{"compound": "Ga2SiS", "space_group": "I-42d, tetragonal", "method": "r2SCAN+rVV10", "magnetization M [μB/atom]": 0.00}
{"compound": "WRh4", "space_group": "I4/m, tetragonal", "system": "on the lattice of CrRh4", "method": "DFT-LDA", "DOS within ~0.2 eV of E_F [states/eV per atom]": 1.136}
{"compound": "Na6WP4", "space_group": "P63mc, hexagonal", "method": "r²SCAN", "distance to the convex hull [meV per atom]": 0.0, "cohesive energy [eV/atom]": 3.09, "crystallographic density D_x [g cm⁻³]": 2.88, "ΔE_f with SOC [eV/atom]": -0.547}
{"compound": "TiV7", "space_group": "R-3m, rhombohedral", "method": "r²SCAN", "formation energy per atom [eV/atom]": 0.02}
{"compound": "SrMg2In6", "space_group": "Immm, orthorhombic", "method": "r²SCAN", "remark": "metallic, and in good metals electrons carry most of the heat", "Pugh ratio (K/G)": 2.34, "longitudinal sound velocity [km s⁻¹]": 3.43, "transverse sound velocity [km s⁻¹]": 1.79, "average sound velocity [km s⁻¹]": 2.00, "Debye characteristic temperature [K]": 197, "minimum lattice thermal conductivity κ_min [W/m·K]": 0.43}
{"compound": "melt-quenched amorphous zinc hafnium oxide (Zn0.8Hf0.2O1.2)", "method": "r²SCAN", "remark": "a learned potential made the glass", "static dielectric constant ε_0": 14.873}
{"compound": "BaLaNO", "space_group": "Cm", "method": "GGA-PBEsol", "remark": "doubtful: it relaxed to a cell whose proportions differ from the given one's by over 8%", "average electronic part of the relative permittivity": 6.834, "isotropically averaged refractive index n(λ → ∞)": 2.614}
{"compound": "AcBr2I", "space_group": "Cmcm, orthorhombic", "method": "PBE0", "theoretical lowest direct bandgap [eV]": 4.698}
{"compound": "lanthanum monoselenide (100) (Fm-3m) on silver (100) (Fm-3m)", "method": "r2SCAN+rVV10", "ideal work of separation [J/m^2]": 1.28, "smallest cross-interface atomic separation [Å]": 2.76, "contact potential difference Φ(LaSe) − Φ(Ag) [eV]": -1.98}
{"compound": "PbSe", "space_group": "P63/mmc, hexagonal", "method": "r2SCAN+rVV10", "formation energy per atom [eV/atom]": -0.51, "measured": "PbSe (Fm-3m): formation enthalpy -102.9 kJ/mol (298 K)"}
{"compound": "SrBiO3", "space_group": "R3, rhombohedral", "method": "r²SCAN", "K_0 [GPa]": 95}
{"compound": "RbZn2(HPO4)(PO4)", "space_group": "P-1, triclinic", "method": "r²SCAN", "C44 [GPa]": 18.7, "C55 [GPa]": 17.5, "C66 [GPa]": 12.4, "C14 [GPa]": -0.8, "C15 [GPa]": 7.6, "C16 [GPa]": 0.1}
{"compound": "Rb3Mg2SnBr9", "space_group": "P-3m1, trigonal", "method": "r2SCAN+rVV10", "VB1–VB2 splitting [eV]": 0.95}
{"compound": "SrRhPdP2", "space_group": "I-4m2, tetragonal", "method": "r²SCAN", "reflectance (λ = 450 nm) [%]": 39, "reflectance (λ = 550 nm) [%]": 44, "reflectance (λ = 633 nm) [%]": 47, "reflectance (λ = 650 nm) [%]": 49}
{"compound": "β-Bi2Ti4O11", "method": "HSE", "theoretical min. direct gap [eV]": 4.02, "crystallographic density D_x [g cm⁻³]": 6.33, "signed distance to the hull of all other phases (positive above) [meV per atom]": 2, "measured": "Bi2Ti4O11 (C2/c): density 6.1 g/cm³ (single crystal, pycnometric)"}
{"compound": "Ga2Al7As9", "space_group": "P63cm, hexagonal", "system": "V_{Ga}", "method": "the study of a defect (r2SCAN+rVV10, against HSE06's band edges, with one trapped carrier's self-interaction removed)", "defect formation energy for a midgap Fermi level, minimized over the allowed atomic chemical potentials [eV]": 2.45}
{"compound": "BiRhO3", "space_group": "Pnma, orthorhombic", "system": "(011) face, terminated by half a layer of Rh over O and Bi", "method": "r²SCAN", "bulk CBM minus lowest unoccupied surface-state energy [eV]": 0.11, "direction-averaged surface stress (tensile positive) [N/m]": -0.4}
{"compound": "Ti4SnO10", "space_group": "P-1, triclinic", "method": "r²SCAN", "K_0 [GPa]": 196}
{"compound": "Zr3Ru2Pd", "space_group": "P4/mmm, tetragonal", "method": "r²SCAN", "reflectance (λ = 450 nm) [%]": 46, "reflectance (λ = 550 nm) [%]": 50, "reflectance (λ = 633 nm) [%]": 54, "reflectance (λ = 650 nm) [%]": 56}
{"compound": "CaCu5In", "space_group": "I-4m2, tetragonal", "method": "r²SCAN", "ρλ along the worst axis [×10⁻¹⁶ Ω m²]": 17.5}
{"compound": "Ti2FeIr", "space_group": "Fm-3m, cubic", "method": "WC", "formation energy per atom [eV/atom]": -0.67}
{"compound": "Rb2PbSnBr6", "space_group": "P21/c, monoclinic", "method": "r2SCAN+rVV10", "m_e* (DOS) [m_e]": 0.53, "CB effective density of states at 300 K [cm⁻³]": 9.6e+18, "energy separation to the next conduction band [eV]": 0.13, "hole effective mass [m_e]": 0.29, "hole density-of-states effective mass [m_e]": 0.27, "effective density of states for holes at T = 300 K [cm⁻³]": 3.6e+18}
{"compound": "CoCuIn3", "space_group": "P3m1", "method": "GGA-PBEsol", "lowest zone-center optical phonon frequency (negative if imaginary) [cm^-1]": 104.5, "ρ_ab (phonon-limited, 300 K) [μΩ-cm]": 9.038, "ρ_ph(300 K) along c [μΩ-cm]": 16.45, "λ": 0.156, "mean free path of electrons at 300 K [nm]": 16.17}
{"compound": "cubic Rb3Bi", "method": "r2SCAN+rVV10", "Pugh ratio (K/G)": 1.92, "longitudinal sound velocity [km s⁻¹]": 2.20, "transverse sound velocity [km s⁻¹]": 1.22, "average sound velocity [km s⁻¹]": 1.36, "Debye characteristic temperature [K]": 114, "minimum lattice thermal conductivity κ_min [W/m·K]": 0.21}
{"compound": "CsK2UF6", "space_group": "R3, rhombohedral", "method": "r2SCAN+U", "number of electrons in occupied 5p states per Cs atom": 5.9, "Cs 5p-band center vs. VBM (occupied states) [eV]": -10.17, "number of electrons in occupied 3p states per K atom": 6.0, "K 3p-band center vs. VBM (occupied states) [eV]": -15.04, "number of electrons in occupied 6d states per U atom": 0.9, "U 6d-band center vs. VBM (occupied states) [eV]": -6.84}
{"compound": "RuCuGa", "space_group": "P4/nmm, tetragonal", "method": "r²SCAN", "lowest zone-center optical phonon frequency (negative if imaginary) [cm^-1]": 79.27}
{"compound": "arsenopyrite-type RhP2", "space_group": "P21/c, monoclinic", "system": "O_{P}, site 4e at 0.34 0.62 0.13, in the growth that favours it most", "method": "r2SCAN with HSE06 band edges", "remark": "further charges may be stable", "defect formation energy of the +1 charge state for E_F at the valence band edge [eV]": 1.26, "defect formation energy of the 0 charge state for E_F at the valence band edge [eV]": 1.79, "defect formation energy of the -1 charge state for E_F at the valence band edge [eV]": 2.73, "defect formation energy of the -3 charge state for E_F at the valence band edge [eV]": 4.53}
{"compound": "BiCoS2", "space_group": "R-3m, rhombohedral", "method": "r²SCAN", "mean Bader effective charge Q_B of Bi [e]": 0.45, "mean Bader effective charge Q_B of Co [e]": 0.81, "mean Bader effective charge Q_B of S [e]": -0.63}
{"compound": "TlIn2PaSe4", "space_group": "P2/m, monoclinic", "method": "r2SCAN+rVV10", "magnetization M [μB/atom]": 0.10}
{"compound": "tetragonal U3Si", "method": "PET-OMATPES (a learned potential that was trained on r2SCAN), at its own relaxed structure and not DFT's", "average volume per atom [Å^3/atom]": 19.0, "measured": "volume 19.77 Å³/atom (diffraction)"}
{"compound": "C13H7F6N5", "space_group": "C2/c, monoclinic", "method": "r2SCAN+rVV10", "minimum carbon–hydrogen bond distance d_min [Å]": 1.08, "minimum carbon–nitrogen bond distance d_min [Å]": 1.33, "minimum carbon–fluorine bond distance d_min [Å]": 1.34, "first-neighbor distance r(N–N) [Å]": 1.35}
{"compound": "InGaZnO4", "space_group": "R3m, rhombohedral", "system": "-3% biaxial strain in the (11-20) plane, other dimensions held", "method": "MACE-MPA-0 (machine-learned potential)", "ΔE vs. the undeformed cell [meV per atom]": 24.57, "average in-plane stress (tensile positive) [GPa]": -11.44}